Computed values

formula, space group, case, measured, method, result
rock-salt barium monosulfide, Fm3̄m, at a pressure of 1.5 GPa, -, PET-OMAD-S (machine-learned potential), G_VRH 25.05 GPa; E_Hill 64.13 GPa; c11 114.8 GPa; c12 15.44 GPa; c44 15.23 GPa; νH 0.280
matlockite-type BaFCl, P4/nmm, at 6 GPa, "BaFCl (P4/nmm) at ambient pressure: C11 71.9 GPa (sound velocities), C12 28.2 GPa (sound velocities), C13 31.9 GPa (sound velocities), C33 65.6 GPa (sound velocities)", PET-OMAD-S (machine-learned potential), G_VRH 24.15 GPa; E_Hill 65.37 GPa; c11 104.6 GPa; c12 55.50 GPa; c13 62.40 GPa; c33 100.8 GPa